α′-Ag3In (space group Pm-3m) by DFT (PBEsol) (remark: without LO-TO splitting) -> maximum zone-center phonon frequency (no LO-TO splitting) 158 cm^-1
TaPd2 (space group Immm) by DFT (PBEsol) (remark: without LO-TO splitting) -> maximum zone-center phonon frequency (no LO-TO splitting) 208 cm^-1
Sr2PdSe3 (space group Immm) by DFT (PBEsol) (remark: without LO-TO splitting) -> maximum zone-center phonon frequency (no LO-TO splitting) 269 cm^-1
InAl3P4 (space group P-4m2) by DFT (PBEsol) (remark: without LO-TO splitting) -> maximum zone-center phonon frequency (no LO-TO splitting) 450 cm^-1
matlockite-type BaFI (space group P4/nmm) by PET-OMAD-S (machine-learned potential) (remark: without LO-TO splitting) -> maximum zone-center phonon frequency (no LO-TO splitting) 234 cm^-1
zinc-blende ZnS, +1% uniaxial strain along [111] by DFT (PBEsol) (remark: without LO-TO splitting) -> maximum zone-center phonon frequency (no LO-TO splitting) 279 cm^-1 [measured: unstrained ZnS (F-43m): highest zone-centre phonon 277 cm⁻¹ (Raman scattering at room temperature)]
Ca3PN (space group R-3c) by r2SCAN meta-GGA (remark: without LO-TO splitting) -> maximum zone-center phonon frequency (no LO-TO splitting) 466 cm^-1
AgCuTi2 (space group P3m1) by EAM (force field) (remark: without LO-TO splitting) -> maximum zone-center phonon frequency (no LO-TO splitting) 271 cm^-1
B1 CdO by PBE+D3(BJ) (remark: without LO-TO splitting) -> maximum zone-center phonon frequency (no LO-TO splitting) 250 cm^-1 [measured: highest zone-centre phonon 262 cm⁻¹ (rocksalt, infrared measurements)]
Na3Cu3O2Te (space group R-3m) by r2SCAN meta-GGA (remark: without LO-TO splitting) -> maximum zone-center phonon frequency (no LO-TO splitting) 463 cm^-1
HfTaC2 (space group P4/nmm) by DFT (PBEsol) (remark: without LO-TO splitting) -> maximum zone-center phonon frequency (no LO-TO splitting) 627 cm^-1
antifluorite Rb2Se by DFT (PBEsol) (remark: without LO-TO splitting) -> maximum zone-center phonon frequency (no LO-TO splitting) 100 cm^-1
O3-LiCoO2 by RPBE (remark: without LO-TO splitting) -> maximum zone-center phonon frequency (no LO-TO splitting) 558 cm^-1 [measured: highest zone-centre phonon 595 cm⁻¹ (rhombohedral layered, Raman spectroscopy)]
fluorite CaF2, +4.5% biaxial strain in the (001) plane by DFT (PBEsol) (remark: without LO-TO splitting) -> maximum zone-center phonon frequency (no LO-TO splitting) 328 cm^-1 [measured: unstrained CaF2 (fluorite, Fm-3m): highest zone-centre phonon 320 cm⁻¹ (Raman spectroscopy)]
rock-salt ZrC (space group Fm-3m), at 2 GPa by DFT (PBEsol) (remark: without LO-TO splitting) -> maximum zone-center phonon frequency (no LO-TO splitting) 449 cm^-1 [measured: ZrC (Fm-3m) at ambient pressure: zone-centre TO phonon 434 cm⁻¹ (zone-centre optical mode, TO and LO not distinguished)]
Nb3Ir (space group Pm-3n) by r2SCAN meta-GGA (remark: without LO-TO splitting) -> maximum zone-center phonon frequency (no LO-TO splitting) 296 cm^-1
CrB-type VB (space group Cmcm) by PET-OMAD-S (machine-learned potential) (remark: without LO-TO splitting) -> maximum zone-center phonon frequency (no LO-TO splitting) 779 cm^-1
MoVC (space group P3m1) by PET-OMat-S (machine-learned potential) (remark: without LO-TO splitting) -> maximum zone-center phonon frequency (no LO-TO splitting) 652 cm^-1
Hg2As3Br (space group C2/c) by r2SCAN+rVV10 (remark: without LO-TO splitting) -> maximum zone-center phonon frequency (no LO-TO splitting) 263 cm^-1
TlBiSe2 (space group I4/mcm) by r2SCAN meta-GGA (remark: without LO-TO splitting) -> maximum zone-center phonon frequency (no LO-TO splitting) 161 cm^-1
Zr2RuN (space group P6_3/mmc) by r2SCAN meta-GGA (remark: without LO-TO splitting) -> maximum zone-center phonon frequency (no LO-TO splitting) 492 cm^-1
B2 MgAg, +4.5% biaxial strain in the (001) plane by EAM (force field) (remark: without LO-TO splitting) -> maximum zone-center phonon frequency (no LO-TO splitting) 239 cm^-1
CaCO3 (space group Ama2) by r2SCAN meta-GGA (remark: without LO-TO splitting) -> maximum zone-center phonon frequency (no LO-TO splitting) 1563 cm^-1 [measured: CaCO3 (Pnma): highest zone-centre phonon 1575 cm⁻¹ (298 K, Raman spectroscopy)]
SiTeO4 (space group Pnma) by HSE06 hybrid DFT (remark: without LO-TO splitting) -> maximum zone-center phonon frequency (no LO-TO splitting) 1040 cm^-1
NbWMo2 (space group Fm-3m) by r2SCAN meta-GGA (remark: without LO-TO splitting) -> maximum zone-center phonon frequency (no LO-TO splitting) 251 cm^-1
ZnCu2Ge (space group Fm-3m) by PET-OMat-S (machine-learned potential) (remark: without LO-TO splitting) -> maximum zone-center phonon frequency (no LO-TO splitting) 151 cm^-1
antifluorite Mg2Pb by PET-OMAD-S (machine-learned potential) (remark: without LO-TO splitting) -> maximum zone-center phonon frequency (no LO-TO splitting) 199 cm^-1
cubic HgF2, -1.6% uniaxial strain along [111] by DFT (PBEsol) (remark: without LO-TO splitting) -> maximum zone-center phonon frequency (no LO-TO splitting) 240 cm^-1
D022 TiAl3 (space group I4/mmm), -0.75% biaxial strain in the (001) plane by DFT (PBEsol) (remark: without LO-TO splitting) -> maximum zone-center phonon frequency (no LO-TO splitting) 361 cm^-1
Li2PdAl (space group F-43m) by PET-OMAD-S (machine-learned potential) (remark: without LO-TO splitting) -> maximum zone-center phonon frequency (no LO-TO splitting) 432 cm^-1
KZnAs (space group P63/mmc), +1% uniaxial strain along [0001] by DFT (PBEsol) (remark: without LO-TO splitting) -> maximum zone-center phonon frequency (no LO-TO splitting) 243 cm^-1
NiRhAl2 (space group P4/mmm) by PET-OMAD-S (machine-learned potential) (remark: without LO-TO splitting) -> maximum zone-center phonon frequency (no LO-TO splitting) 388 cm^-1